Simulation summary

When TlVCl3 [P63/mmc] is calculated with r2SCANh, the density is 4.74 g/cm³.
We ran PBE on ordered LiBr₀.₅Cl₀.₅ [No. 123] and found that its energy of mixing from LiCl and LiBr in the Fm-3m structure is 14.30 meV/atom.
When AgCuSn2 [P3m1] is calculated with PBEsol (remark: doubtful: the cell is unstable against strain in DFT), the elastic constant C11 is 68.03 GPa, the elastic constant C12 is 71.14 GPa, the elastic constant C13 is 67.90 GPa, the elastic constant C33 is 89.45 GPa and the elastic constant C44 is -19.33 GPa.
When Rh₂Eu [No. 227] is calculated with r²SCAN, the bulk modulus is 137 GPa.
When CsMnScTe3 [Cmcm] is calculated with r²SCAN, the formation energy is -1.23 eV per atom.
We ran HSE06@PBE on ZnTe [F-43m] (at 2 GPa) and found that its calculated smallest direct gap is 2.407 eV. As measured, ZnTe (cubic, F-43m) at ambient pressure has a band gap of 2.2 eV (298 K).
When rutile-type osmium(IV) oxide (5 GPa) is calculated with LDA, the volume is 10.0 Å³ per atom. When OsO2 (P42/mnm) at ambient pressure is measured, the volume is 10.75 Å³/atom (diffraction).
We ran r2SCAN+rVV10 on Na2UO4 [Cmmm] and found that its bulk modulus is 47 GPa.
When alpha-copper(I) gallium oxide (+2% (0001) biaxial strain) is calculated with LDA (remark: doubtful), the mean in-plane stress, positive in tension is 5.438 GPa.
We ran r2SCAN+rVV10 on InNi₄Sc [No. 216] and found that its highest vibration at Γ, without the longitudinal shift is 349 cm⁻¹, its lowest optical vibration is 115 cm⁻¹ and its frequency of Sc in step with its own copies is 212 cm⁻¹.
We ran r²SCAN on D019 Rh₃Mo [No. 194] and found that its bulk modulus is 297 GPa.
We ran r²SCAN on PtBaCl₄ [No. 131] and found that its formation energy is -1.73 eV per atom.
We ran r²SCAN on L12 MgAg3 [Pm-3m] and found that its density of states within about 0.2 eV of the Fermi level is 0.269 states/eV per atom, its mean Fermi velocity is 13.47 10⁵ m/s, its Drude plasma energy (mean over directions) is 8.958 eV and its resistivity times mean free path, ρλ (mean over directions) is 8.522 10⁻¹⁶ Ω m².
When MgNa₂F₄ [No. 65] is calculated with r²SCAN, the formation energy is -3.31 eV per atom.
When Pb₂I₂C₂O₆ [No. 14] is calculated with r2SCAN+rVV10, the magnetic moment is 0.00 μB per atom.
When Al₂LaGe₂ [No. 164] is calculated with PET-OMat-S (machine-learned potential), the volume is 22.8 Å³ per atom. Measurements on it find a volume of 22.43 Å³/atom (diffraction).